First-principles data

- a-SiZrBOxNy (Si:Zr:B = 67:24:9, O:N = 84:16): r2SCAN+rVV10 (remark: a learned potential made the glass) longitudinal sound speed cL 5.90 km s⁻¹, transverse elastic wave velocity 3.39 km s⁻¹
- skutterudite LaOs₄Sb₁₂: BEEF-vdW longitudinal acoustic velocity (vL) 4.18 km s⁻¹, speed of sound (shear) 2.36 km s⁻¹, Debye temperature (ΘD) 265 K; vs experimental value: Debye temperature 270 K (single crystal, calorimetric, relaxation calorimetry)